Task: estimate the DFT (r2SCAN) result for Sc4RuPt3 (space group I4/mmm, #139).
Answer: ΔHf -1.17 eV atom⁻¹

Task: estimate the hybrid DFT (HSE06) result for Ba3La (space group P4/mmm, #123) (remark: doubtful: it includes the strain energy of another functional's geometry).
Answer: ΔHf 0.13 eV atom⁻¹

Task: estimate the AM05 result for Sc3ZrPt2 (space group P4/mmm, #123) (remark: doubtful: it includes the strain energy of another functional's geometry).
Answer: ΔHf -0.78 eV atom⁻¹

Task: estimate the PET-OMAD-S (machine-learned potential) result for Al2AsSb (space group P-4m2, #115).
Answer: ΔHf -0.25 eV atom⁻¹

Q: What does DFT (r2SCAN) give for Sc4ZrAg5 (space group P4/mmm, #123)?
A: The ΔHf is -0.21 eV atom⁻¹.

Q: What does DFT (r2SCAN) give for Mo2NiRh6 (space group C2/m)?
A: The ΔHf is -0.16 eV atom⁻¹.

Q: What does DFT (r2SCAN) give for ZrWAl6 (space group C2/m)?
A: The ΔHf is -0.34 eV atom⁻¹.

Q: What does AM05 give for Zr3CuZn2 (space group P4/mmm, #123)?
A: The ΔHf is -0.22 eV atom⁻¹.

Task: estimate the DFT (r2SCAN) result for SrV2O4Se2 (space group P-1, #2).
Answer: ΔHf -2.20 eV atom⁻¹

Task: estimate the DFT-PBEsol result for BeGeN2 (space group I-42d, #122).
Answer: ΔHf -0.74 eV atom⁻¹

Q: What does vdW-DF-cx give for CePt (space group Cmcm, #63)?
A: The ΔHf is -0.99 eV atom⁻¹.
When CePt (Cmcm) is measured, the formation enthalpy is -207.6 kJ/mol (298 K, high temperature calorimetry).

Q: What does DFT (r2SCAN) give for Ca4Mg3Cu2 (space group C2/m, #12)?
A: The ΔHf is -0.07 eV atom⁻¹.

Q: What does hybrid DFT (HSE06) give for La8As2Sb2SeS3 (space group C2/m, #12)?
A: The ΔHf is -1.99 eV atom⁻¹.

Task: estimate the DFT (r2SCAN) result for CaMg9Al3 (space group C2/m, #12).
Answer: ΔHf -0.05 eV atom⁻¹

Q: What does r²SCAN+rVV10 give for HfZr3S6Se2 (space group Cm, #8)?
A: The ΔHf is -1.80 eV atom⁻¹.

Task: estimate the DFT (r2SCAN) result for ZrPS (space group P4/nmm, #129).
Answer: ΔHf -1.41 eV atom⁻¹

Q: What does DFT (r2SCAN) give for CdCN2 (space group R-3m, #166)?
A: The ΔHf is -0.02 eV atom⁻¹.

Task: estimate the DFT (r2SCAN) result for Nb2CuZn (space group P4/mmm, #123).
Answer: ΔHf -0.01 eV atom⁻¹

Task: estimate the DFT (r2SCAN) result for Hf2CoCuSn2 (space group P-4m2, #115).
Answer: ΔHf -0.44 eV atom⁻¹

Q: What does DFT-PBEsol give for CuAgSn (space group P4/nmm, #129)?
A: The ΔHf is 0.12 eV atom⁻¹.

Task: estimate the DFT-PBEsol result for KLiCdO2 (space group P3m1, #156).
Answer: ΔHf -1.36 eV atom⁻¹

Task: estimate the r²SCAN+U result for Fe2PtO6 (space group Pnnm).
Answer: ΔHf -1.07 eV atom⁻¹

Task: estimate the DFT (r2SCAN) result for Fe15Pd (space group Pm-3m, #221).
Answer: ΔHf -0.02 eV atom⁻¹

Task: estimate the DFT (LDA) result for K2CuAuCl6 (space group I4/mmm, #139).
Answer: ΔHf -1.23 eV atom⁻¹

Q: What does DFT (r2SCAN) give for CaIn2Ge2 (space group P-3m1, #164)?
A: The ΔHf is -0.37 eV atom⁻¹.

Q: What does DFT (r2SCAN) give for MgCrVS4 (space group Imma, #74)?
A: The ΔHf is -1.27 eV atom⁻¹.

Q: What does DFT (r2SCAN) give for TaNb5W6 (space group Immm, #71)?
A: The ΔHf is -0.04 eV atom⁻¹.

Q: What does DFT (r2SCAN) give for CrRu2Rh2 (space group I4/mmm)?
A: The ΔHf is -0.03 eV atom⁻¹.

Q: What does DFT (r2SCAN) give for Mg4Zn3 (space group P6/mmm, #191)?
A: The ΔHf is -0.07 eV atom⁻¹.

Q: What does PET-OMAD-S (machine-learned potential) give for LiAgSc2Te4 (space group I-4, #82)?
A: The ΔHf is -0.77 eV atom⁻¹.

Q: What does DFT-PBEsol give for ScNb2O6 (space group P2_1/c, #14)?
A: The ΔHf is -2.99 eV atom⁻¹.

Q: What does RPA@r²SCAN give for fluorite-type PtAl2 (space group Fm-3m)?
A: The ΔHf is -0.90 eV atom⁻¹.
In experiments on PtAl2 (Fm-3m), the formation enthalpy is -252 kJ/mol (quoted from the de Boer and Pretorius compilations).